We ran DFT (r2SCAN) on monoclinic FeCo4PdPt5Cu (Pm, monoclinic) (remark: doubtful: the k-mesh, or the interpolation on it, may be too coarse) and found that its cell parameter a is 5.431 Å and its length of lattice vector b is 2.709 Å.
When D03 triiron aluminide is calculated with DFT (r2SCAN), the cell parameter a is 5.780 Å. Experiment gives it a = 5.791 Å (D0_3).
When a Sn substitutional on In in hexagonal CuIn (P6_3/mmc, hexagonal) (1 in 12) is calculated with DFT (r2SCAN), the cell parameter a is 7.820 Å, the length of lattice vector c is 4.225 Å, the mean dopant-site bond length (CN = 6) is 2.812 Å and the volume change per atom is 0.674 %.
When orthorhombic CoAg7 (Fmmm, orthorhombic) is calculated with DFT (r2SCAN), the cell parameter a is 5.776 Å, the length of lattice vector b is 5.778 Å, the length of lattice vector c is 16.03 Å, the volumetric mass density is 10.10 g/cm3 and the nearest-neighbor distance averaged over all atoms is 2.836 Å.
When SrCaZnAs2 (Cmc21) is calculated with hybrid DFT (HSE06), the cell parameter a is 4.285 Å, the length of lattice vector b is 16.66 Å, the length of lattice vector c is 7.088 Å, the volumetric mass density is 4.500 g/cm3, the nearest-neighbor distance averaged over all atoms is 2.755 Å and the minimum distance between any two atoms is 2.544 Å.
We ran DFT (r2SCAN) on Sr5MgO6 (C2/m) and found that its cell parameter a is 6.165 Å, its length of lattice vector b is 10.70 Å, its length of lattice vector c is 6.138 Å, its volumetric mass density is 4.860 g/cm3, its nearest-neighbor distance averaged over all atoms is 2.420 Å and its β (conventional cell) is 109.5 deg.
When rhombohedral In2Ga3As3Sb2 (R3m, rhombohedral) (+0.75% uniaxial strain along [0001]) is calculated with DFT (r2SCAN), the cell parameter a is 4.258 Å, the length of lattice vector c is 52.87 Å, the volumetric mass density is 5.443 g/cm3, the nearest-neighbor distance averaged over all atoms is 2.567 Å, the minimum first-shell coordination distance d_min of Sb is 2.633 Å and the maximum first-shell Sb–neighbour separation r_max is 2.815 Å.
When NiAs-type IrSb is calculated with DFT (r2SCAN), the cell parameter a is 4.028 Å, the length of lattice vector c is 5.559 Å, the volumetric mass density is 13.35 g/cm3, the nearest-neighbor distance averaged over all atoms is 2.709 Å and the shortest interatomic distance involving Ir is 2.709 Å. Measurements on it find a = 3.978, c = 5.521 Å (NiAs type, 298 K).
We ran AM05 on orthorhombic Cd4P2I3 (Pbca, orthorhombic) and found that its cell parameter a is 12.536 Å, its length of lattice vector b is 13.045 Å and its length of lattice vector c is 12.674 Å. In the lab, Cd4P2I3 (Pbca) shows a = 12.654, b = 12.89, c = 12.725 Å (diffraction, on the paper's own axes).
When tetragonal BaRuP (P4/nmm, tetragonal) is calculated with DFT (r2SCAN), the cell parameter a is 4.056 Å, the length of lattice vector c is 10.01 Å, the volumetric mass density is 5.433 g/cm3 and the nearest-neighbor distance averaged over all atoms is 2.665 Å.
When D03 triiron silicide is calculated with rVV10, the cell parameter a is 5.616 Å. When it is measured, a = 5.64 Å.
We ran DFT (r2SCAN) on BaPdZn2Ga (Imm2) (at 2 GPa) and found that its cell parameter a is 4.485 Å, its length of lattice vector b is 4.488 Å, its length of lattice vector c is 10.41 Å, its volumetric mass density is 7.038 g/cm3 and its nearest-neighbor distance averaged over all atoms is 2.720 Å.
We ran hybrid DFT (HSE06) on Ag2Li2TiS4 (I-42m) (-2% uniaxial strain along [001]) and found that its cell parameter a is 5.958 Å, its length of lattice vector c is 10.72 Å, its volumetric mass density is 3.539 g/cm3, its nearest-neighbor distance averaged over all atoms is 2.370 Å, its minimum first-shell coordination distance d_min of Ti is 2.254 Å and its maximum first-shell Ti–neighbour separation r_max is 2.254 Å.
When WMo2TiSe8 (P3m1) (+3.6% uniaxial strain along [11-20]) is calculated with r²SCAN+D3(BJ), the cell parameter a is 3.345 Å, the length of lattice vector c is 25.73 Å, the volumetric mass density is 6.875 g/cm3, the nearest-neighbor distance averaged over all atoms is 2.524 Å, the minimum first-shell coordination distance d_min of Mo is 2.521 Å and the maximum first-shell Mo–neighbour separation r_max is 2.555 Å.
We ran DFT (r2SCAN) on In substituting for Pb in Rb2PbO3 (Pnma) (1 in 4) and found that its cell parameter a is 6.075 Å, its length of lattice vector b is 10.92 Å, its length of lattice vector c is 7.333 Å, its mean dopant-site bond length (CN = 5) is 2.142 Å and its volume change per atom is -0.488 %.
We ran HSE06+D3 on triclinic C6H4INO2 (P-1, triclinic) (at 1.5 GPa) and found that its cell parameter a is 3.964 Å, its length of lattice vector b is 5.997 Å, its length of lattice vector c is 14.15 Å, its volumetric mass density is 2.599 g/cm3, its nearest-neighbor distance averaged over all atoms is 1.221 Å and its average distance from the I site to its first coordination shell is 2.086 Å.